DFT results

[HSE] SnPdAg [Imm2]: DOS within ~0.2 eV of EF = 0.261 states/eV per atom, average Fermi velocity = 11.39 10⁵ m/s
[MS0] W₇Ti₂ [P-3m1], uniaxially strained by +1.2% along [1-100]: DOS within ~0.2 eV of EF = 0.708 states/eV per atom
[HSE] Sn₂CuZnP₃Sb [P1]: DOS within ~0.2 eV of EF = 0.302 states/eV per atom
[r²SCAN] In₂Ni [Fm-3m], at the lattice parameters of AuIn₂: DOS within ~0.2 eV of EF = 0.539 states/eV per atom, average Fermi velocity = 8.459 10⁵ m/s, largest single-site spin moment (m_max) = 0.000 μB, ħω_p (directional average) = 6.591 eV, product of resistivity and electron mean free path, averaged over directions = 9.949 10⁻¹⁶ Ω m²
[r2SCAN-L] BiInS₂ [C2/m], under an applied pressure of 1.5 GPa: DOS within ~0.2 eV of EF = 0.137 states/eV per atom
[r²SCAN] VHfGe₂ [Imm2]: DOS within ~0.2 eV of EF = 0.788 states/eV per atom, average Fermi velocity = 2.389 10⁵ m/s, ħω_p (directional average) = 3.002 eV, product of resistivity and electron mean free path, averaged over directions = 17.58 10⁻¹⁶ Ω m²
[AM05] IrNbW₂ [Ama2]: DOS within ~0.2 eV of EF = 1.010 states/eV per atom
[GGA-PBEsol] Ni₄Hf₃ [I4/mmm]: DOS within ~0.2 eV of EF = 0.948 states/eV per atom
[HSE] TiNiCu2 [P21/m], -1% biaxial strain in the (001) plane: DOS within ~0.2 eV of EF = 0.320 states/eV per atom, E(ε) − E(0) = 2.152 meV/atom, mean in-plane normal stress in the tension-positive convention = -2.625 GPa
[vdW-DF-cx] BiCuOTe [P4/nmm]: DOS within ~0.2 eV of EF = 0.111 states/eV per atom
[DFT-LDA] Zn₃Pd₂Sc [P6/mmm]: DOS within ~0.2 eV of EF = 0.566 states/eV per atom
[v2-sregTM] Ga₂InBAs₄ [R3m], biaxial ε∥ = -1.6%, (0001) plane: DOS within ~0.2 eV of EF = 0.030 states/eV per atom
[PBEsol+SOC] Ni₃Fe₅Mn₂ [P2/m] (remark: doubtful): DOS within ~0.2 eV of EF = 0.984 states/eV per atom, largest single-site spin moment (m_max) = 2.450 μB, max. abs. orbital moment on a single atom = 0.044 μB
[PBEsol+D3] AuGe₂SiP₄ [Fmm2] (remark: doubtful: the cell's symmetry or starting geometry may have kept it from a lower structure): DOS within ~0.2 eV of EF = 0.321 states/eV per atom
[r²SCAN] AISe (AgInSe₂) [R-3m], biaxial ε∥ = -1.5%, (11-20) plane: DOS within ~0.2 eV of EF = 0.212 states/eV per atom, average Fermi velocity = 3.560 10⁵ m/s, E(ε) − E(0) = 3.511 meV/atom, mean in-plane normal stress in the tension-positive convention = -1.687 GPa
[WC] YSe2 [P4/nmm]: DOS within ~0.2 eV of EF = 0.160 states/eV per atom
[HSE12] WFr₂OCl₅ [I4mm], biaxial ε∥ = +3%, (001) plane (remark: doubtful: the average over energy may be far from the value at the Fermi level itself, and can even change the other way): DOS within ~0.2 eV of EF = 0.530 states/eV per atom
[TASK] Zr2Pb2CGe3 [Pmm2]: DOS within ~0.2 eV of EF = 0.434 states/eV per atom
[optB88-vdW] NiTa₂HfSi₄ [Pmm2], under an applied pressure of 3 GPa: DOS within ~0.2 eV of EF = 0.350 states/eV per atom
[r²SCAN] WTa₄C₄ [I4/m]: DOS within ~0.2 eV of EF = 0.239 states/eV per atom
[MS0] AuSn(110) [Pm-3m], 14.8 Å thin film: DOS within ~0.2 eV of EF = 0.430 states/eV per atom
[AM05] YNi2Zn4 [I4/mmm]: DOS within ~0.2 eV of EF = 0.491 states/eV per atom
[HSE] Al₃Ru [Cmcm], at the lattice parameters of NiAl₃: DOS within ~0.2 eV of EF = 0.317 states/eV per atom
[optB88-vdW] Pd₃Pb₂O₅ [Cmmm], under an applied pressure of 15 GPa (remark: doubtful): DOS within ~0.2 eV of EF = 0.571 states/eV per atom
[WC+SOC] Sc₂SbSe [P4/mmm], at the lattice parameters of Sc₂AsSe: DOS within ~0.2 eV of EF = 0.406 states/eV per atom, average Fermi velocity = 5.981 10⁵ m/s
[TPSS] AlNiCuHf [F-43m], at the lattice parameters of HfPdNiAl: DOS within ~0.2 eV of EF = 0.462 states/eV per atom, average Fermi velocity = 4.108 10⁵ m/s, largest single-site spin moment (m_max) = 0.000 μB
[r²SCAN] W₇Nb [P4/mmm], uniaxially strained by +3.6% along [110], zero transverse strain: DOS within ~0.2 eV of EF = 0.345 states/eV per atom, E(ε) − E(0) = 31.99 meV/atom, tension-positive uniaxial stress = 16.84 GPa
[DFT-LDA] RhCoW₂ [Pmm2]: DOS within ~0.2 eV of EF = 0.807 states/eV per atom, average Fermi velocity = 4.365 10⁵ m/s
[GGA-PBEsol] Mn₂CaP₂ [I4/mmm], biaxial ε∥ = -1%, (001) plane: DOS within ~0.2 eV of EF = 0.700 states/eV per atom, spin polarization near EF = -38.39 %, largest single-site spin moment (m_max) = 1.132 μB, E_MCA (positive: easy axis, negative: easy plane) = 0.059 meV/atom, magnetocrystalline anisotropy constant K (K > 0 for an easy axis) = 0.662 MJ/m³, orbital magnetic moment of the most magnetic element = 0.012 μB; vs lab value: unstrained Mn2CaP2 (P-3m1): ordered moment 4.2 μB (single crystal, for Mn, 6 K, single-crystal neutron diffraction)
[GGA-PBEsol] Zn₂Sc₂AsSbO₂ [P4mm]: DOS within ~0.2 eV of EF = 0.278 states/eV per atom
[HSE12s] Pb₃CGe₂ [I-4m2]: DOS within ~0.2 eV of EF = 0.208 states/eV per atom, Voigt–Reuss–Hill shear modulus = 28.14 GPa, E_Hill = 71.99 GPa, stiffness matrix element C11 = 93.06 GPa, stiffness matrix element C12 = 31.25 GPa, stiffness matrix element C13 = 40.15 GPa
[r²SCAN] TaWC2 [Imm2]: DOS within ~0.2 eV of EF = 0.609 states/eV per atom, Voigt–Reuss–Hill shear modulus = 209.2 GPa, E_Hill = 523.1 GPa, ν (Hill average) = 0.250, speed of sound (longitudinal, polycrystalline) = 6.520 km/s, vt (polycrystal) = 3.764 km/s